DFT results

With PBEsol, we obtain for cuprite (dicopper oxide) (at 5 GPa) (remark: doubtful) a mean electronic relative permittivity of 10.32 and a long-wavelength refractive index (mean over directions) of 3.212. Experiment gives Cu2O (Pn-3m) at ambient pressure an electronic permittivity of 6.46. Experiment gives Cu2O (cuprite, Pn-3m) at ambient pressure a refractive index of 2.849 (red light). With r2SCAN, we obtain for CFeY (#139) a formation energy of -0.16 eV per atom. Calculations on AlCuTi2 (#123) with vdW-DF (remark: doubtful) yield a mean Fermi velocity of 2.314 10⁵ m/s. With r²SCAN+D3(BJ)-ATM, we obtain for the Al5As6Ga (10-10) surface (#157) (18.2 Å film) (remark: doubtful: it includes the strain energy of another functional's geometry) a surface energy of 0.90 J/m². Calculations on InSnSr (#186) (temperature: 300) with self-consistent phonons (a learned potential corrected by r²SCAN, on DFT's structure as the potential relaxed it when warm) yield a lowest static frequency in the superlattice at 300 K by SCPH in a potential corrected to r2SCAN of 21 cm⁻¹, a static frequency of the softest mode that doubles the cell at 300 K by SCPH in a potential corrected to r2SCAN of 29 cm⁻¹, a static frequency of the lowest optical mode at Γ at 300 K by SCPH in a potential corrected to r2SCAN of 49 cm⁻¹, an anharmonicity σ, with zero-point motion, at 300 K by SCPH in a potential corrected to r2SCAN of 0.54, a volume at 300 K by SCPH in a potential corrected to r2SCAN of 32.87 Å³ per atom and a vibrational free energy at 300 K by SCPH in a potential corrected to r2SCAN of -68.6 meV per atom. With r2SCAN, we obtain for titanium orthosilicate (#119) (remark: doubtful: the cell's symmetry or starting geometry may have kept it from a lower structure) a calculated band gap of 4.56 eV. With r²SCAN+rVV10, we obtain for As7F42K6Na (#147) a formation energy of -2.64 eV per atom. With r²SCAN+rVV10, we obtain for cesium hexabromobismuthate(III) (#84) a lowest optical vibration of 28 cm⁻¹ and a top vibration frequency of 166 cm⁻¹.